Calculated properties

Recoil-free γ-ray resonance absorption by ruthenium-99 in orthorhombic PuRuB4 (Pbam) was studied in r2SCAN, where its isomer shift against Ru metal (Ru) equals -0.20 mm/s, its quadrupole coupling (Ru) equals 0.26 mm/s, its field gradient Vzz (Ru) equals 3.42 ×10²¹ V/m² and its field gradient's asymmetry (Ru) equals 0.81.
Within r2SCAN, orthorhombic La3Cu3Ga8 (Immm) is found to have a width of hyperbolic range of 0.00 eV and a mean interband ε2 from 800 to 2500 nm of 43.
The (101) surface of SbBr3 (Pnma) was studied in r2SCAN+rVV10, where its surface ionization energy equals 7.1 eV.
Ba2MgP2 (Cmc21) (at 600 K) was studied in r2SCAN+rVV10, where its median speed (heat carriers along the best direction) equals 1.7 km/s and its median lifetime (heat carriers along the best direction) equals 7.5 ps.
Within LDA, rhombohedral titanium diselenide (R-3m) (at 4 GPa) is found to have a calculated band gap of 0.0 eV. Experimentally, TiSe2 (1T, normal (undistorted) phase, P-3m1) at ambient pressure has a band gap of 0.08 eV (single crystal, ARPES).
Within revM11, orthorhombic SbNO (I2_12_12_1) is found to have a calculated band gap of 7.6 eV.
hexagonal YScGe (P-62m) was studied in r2SCAN, where its reflectance (450 nm) equals 46 %, its reflectance (550 nm) equals 45 %, its reflectance (633 nm) equals 44 % and its reflectance (650 nm) equals 44 %.
monoclinic V3SnO8 (P2) was studied in rSCAN (remark: doubtful: it includes the strain energy of another functional's geometry), where its formation energy equals -2.4 eV per atom.
Cs2NbF7 (C2/c) was studied in r2SCAN, where its nearest neighbours (Nb–F) equals 1.94 Å and its nearest neighbours (Cs–F) equals 2.92 Å.
BaYPd10 (Pmmm) was studied in r2SCAN, where its resistivity times mean free path along worst axis equals 21.7 ×10⁻¹⁶ Ω m².
The (100) surface of Ca3PN (Pm-3m) was studied in r2SCAN+rVV10 (remark: may be polar), where its surface energy equals 1.2 J/m².
Within r2SCAN+rVV10 shifted to the HSE06 gap, tetragonal K2BiAlTe4 (I-42m) is found to have a calculated onset above band gap of 0.72 eV, an onset of direct absorption at 10 per μm of 1.99 eV, a direct absorption at 589 nm of 22 per μm and an efficiency of an ideal solar cell 0.5 μm thick by direct absorption of 13.5 %.
Within r2SCAN, orthorhombic KSF5 (Pnma) is found to have a hole mass (along c) of 7.7 m_e, a hole mass (along b) of 14 m_e and a hole mass (along a) of 36 m_e.
Within r2SCAN+rVV10, C12H10MgO5S (C2/c) is found to have a nearest neighbours (H–O) of 0.98 Å, a nearest neighbours (H–C) of 1.08 Å, a nearest neighbours (C–O) of 1.33 Å, a nearest neighbours (C–C) of 1.38 Å, a nearest neighbours (O–S) of 1.45 Å and a nearest neighbours (Mg–O) of 1.99 Å.
Within r2SCAN, orthorhombic Sc2NiIrAl4 (Amm2) is found to have a colour CIELAB (L*) of 77, a colour CIELAB (a*) of 1, a colour CIELAB (b*) of 4 and a colour CIELAB (C*) of 4.
C14H8N6Ni2 (C2/c) was studied in r2SCAN+rVV10 shifted to the HSE06 gap, where its onset of direct absorption at 1 per μm equals 3.92 eV, its calculated onset above band gap equals 0.06 eV, its onset of direct absorption at 10 per μm equals 4.17 eV, its direct absorption at 589 nm equals 0.00 per μm and its efficiency of an ideal solar cell 0.5 μm thick by direct absorption equals 0.1 %.
Within r2SCAN, orthorhombic NaY(CO3)F2 (Pnma) (remark: without LO-TO splitting) is found to have a highest zone-center phonon of 1561 cm⁻¹.
Within PBE0, monoclinic Ge2Sn2SeSTe2 (Pm) (remark: doubtful) is found to have a calculated band gap of 1.0 eV.
Within r2SCAN, TiSn3O8 (Immm) (at 300 K) is found to have a lattice thermal conductivity (a) of 26 W/(m K), a lattice thermal conductivity (b) of 20 W/(m K) and a lattice thermal conductivity (c) of 18 W/(m K).
Within r2SCAN, cubic V6RuGa (Pm-3) is found to have a formation energy of -0.3 eV per atom.
tetragonal LaInO (P4/nmm) was studied in rev-vdW-DF2, where its calculated band gap equals 0.0 eV.
Within HSE06, trigonal MnCr2O8 (P-3) is found to have a sizes of the largest moments within atomic spheres (Mn) of 2.55 μB.
trigonal YAcPuO6 (P-31c) was studied in r2SCAN, where its energy above hull equals 79 meV/atom, its cohesive energy equals 6.40 eV/atom, its density equals 7.30 g/cm³ and its formation energy with spin-orbit coupling equals -3.345 eV/atom.
Recoil-free γ-ray resonance absorption by antimony-121 in orthorhombic Cu3Sb2 (Ibam) was studied in r2SCAN, where its isomer shift against InSb (Sb) equals -0.67 mm/s, its quadrupole coupling (Sb) equals -1.34 mm/s, its field gradient Vzz (Sb) equals 3.05 ×10²¹ V/m² and its field gradient's asymmetry (Sb) equals 0.62.